## Au6Cs4S5 (space group No. 157)
DFT (r2SCAN) results
remark: signs depend on the cell's orientation
SHG tensor component d33: 8.01 pm/V
SHG tensor component d31: -2.15 pm/V
SHG tensor component d11: -0.54 pm/V

## Zn2PdCa2(011) surface (space group No. 71), Ca-terminated, with Zn beneath
DFT (r2SCAN) results
direction-averaged surface stress (tensile positive): 1.5 N/m

## Ti2NbMoSi4 (space group Pmm2)
PET-OMat-S (machine-learned potential) results
softest optical mode frequency at q = 0 (negative if unstable): 95.24 cm^-1

## InCu2La (space group No. 225)
DFT (r2SCAN) results
F_vib(50 K): 16 meV atom⁻¹
F_vib(100 K): 8 meV atom⁻¹
F_vib(200 K): -23 meV atom⁻¹
F_vib(298 K): -65 meV atom⁻¹
F_vib(600 K): -241 meV atom⁻¹
F_vib(1000 K): -535 meV atom⁻¹

## PdZnSr3O6 (space group No. 167), v_O center, optimal growth conditions for forming the defect
r2SCAN with HSE06 band edges results
E_form at the VBM (q = +1): -0.16 eV
E_form at the VBM (q = 0): 1.58 eV
E_form at the VBM (q = -1): 4.52 eV

## trigonal CaMg2Sb2 (0001)/monoclinic La2SiO5 (010)
r2SCAN+rVV10 with HSE06 band edges results
valence band lineup (film measured from the substrate): 4.12 eV
conduction band lineup (film measured from the substrate): -0.94 eV

## CuAuF5 (space group C2/c)
r2SCAN+rVV10 results
remark: elastically unstable
elastic constant C46: 2.6 GPa

## Zn2TiHf (space group No. 123)
DFT (r2SCAN) results
Hf-site V_zz: -1.06 ×10²¹ V/m²
Hf-site field-gradient asymmetry parameter: 0.00
magnitude of the Hf quadrupole coupling constant: 86.0 MHz
Hf NQR frequency ν_NQR (highest line): 18.4 MHz
Ti-site V_zz: 0.00 ×10²¹ V/m²
Zn-site V_zz: -0.28 ×10²¹ V/m²

## PuIn2AcTe4 (space group No. 10)
r2SCAN+rVV10 results
magnetic moment: 0.00 μB/atom

## Al2PdIr2FeTi2 (space group No. 115), (001) biaxial strain, ε = +2%
DFT (r2SCAN) results
remark: without LO-TO splitting
highest-frequency Γ mode without LO–TO splitting: 369 cm^-1

## β-WB (space group No. 63)
HSE03 results
cell volume per atom: 10.3 Å³ per atom
experimental value: WB (I41/amd): volume = 10.27 Å³/atom (diffraction)

## R3m CsGeI3(11-20) on R-3m RbSmS2(10-14)
r2SCAN+rVV10 with HSE06 band edges results
remark: 4f levels left out
valence band lineup (film measured from the substrate): 0.19 eV
conduction band lineup (film measured from the substrate): -1.83 eV

## AlMgON (space group No. 29)
GW (G₀W₀@r2SCAN) results
theoretical bandgap: 5.34 eV

## BiAgS2 (space group No. 166), electrons as charge carriers
HSE06 + spin-orbit coupling results
maximum power factor divided by relaxation time at 900 K with a Seebeck coefficient magnitude of at least 100 μV/K: 22 ×10¹⁰ W/(m K² s)

## VZr (space group No. 129)
DFT (r2SCAN) results
mean net atomic charge of Zr from Bader analysis: 0.42 e
mean net atomic charge of V from Bader analysis: -0.39 e

## K3Al2As3 (space group P21/m), O on As's site, site 2e at 0.67 0.25 0.26, in the growth that favours it most
r2SCAN+rVV10 with HSE06 band edges results
remark: further charges may be stable
formation energy with the Fermi level at midgap: 0.92 eV

## Cd3HgSe4 (space group No. 215), Se_Hg center
DD-RSH-CAM results
trap level E_t − E_v (2+/+): 0.35 eV
trap depth E_c − E_t (2+/+): 1.09 eV
trap level E_t − E_v (+/0): 0.61 eV
trap depth E_c − E_t (+/0): 0.83 eV

## InBa2O3Cl (space group No. 129)
DFT (r2SCAN) results
modulus of elasticity in shear: 35.8 GPa
Young's modulus: 92.1 GPa
Poisson's ratio: 0.29
calculated density: 5.80 g/cm³
B: 69.9 GPa
universal elastic anisotropy (A_U): 0.51

## Ga3PtPd2Sc3 (space group No. 189)
DFT (r2SCAN) results
Drude plasma frequency: 3.67 eV
root mean square (RMS) electron velocity on the Fermi surface: 3.23 ×10⁵ m/s
product of resistivity and mean free path: 14.1 ×10⁻¹⁶ Ω m²
ω_p,min: 3.22 eV
highest plasma frequency ω_p in any direction: 4.43 eV
ρ × λ (best axis): 9.57 ×10⁻¹⁶ Ω m²

## GdLi3P2 (space group No. 164), T/K = 300
DFT (r2SCAN) results
third-order anharmonic force in classically sampled thermal configurations as a percent of the harmonic force: 19
percentage share of four-phonon interactions in the scattering of heat-conducting phonons: 9
wave-like tunneling share of κ_L in percent: 7

## Cd4Te3Se (space group No. 215), N_Te center
hybrid DFT (HSE06) results
trap level E_t − E_v (0/−): 0.08 eV
trap depth E_c − E_t (0/−): 1.36 eV

## MoP2 (space group No. 36), under uniaxial strain of -1.5% in the [100] direction
DFT (r2SCAN) results
N(E) within ~0.2 eV of E_F: 0.150 states/eV per atom
strain energy E_s: 2.926 meV atom⁻¹
stress along the uniaxial loading direction (positive for tension): -4.321 GPa

## film of cubic CsHgF3 (110) on cubic GaN (110)
r2SCAN+rVV10 results
work per unit area to separate the interface into two free surfaces: 2.04 J/m2
shortest film–substrate distance: 1.87 angstrom
interfacial dipole: -0.77 eV

## Ir4FeY2B4 (space group No. 69)
DFT (r2SCAN) results
Drude plasma frequency: 2.82 eV
root mean square (RMS) electron velocity on the Fermi surface: 4.87 ×10⁵ m/s
product of resistivity and mean free path: 31.1 ×10⁻¹⁶ Ω m²
ω_p,min: 2.68 eV
highest plasma frequency ω_p in any direction: 2.91 eV
ρ × λ (best axis): 28.2 ×10⁻¹⁶ Ω m²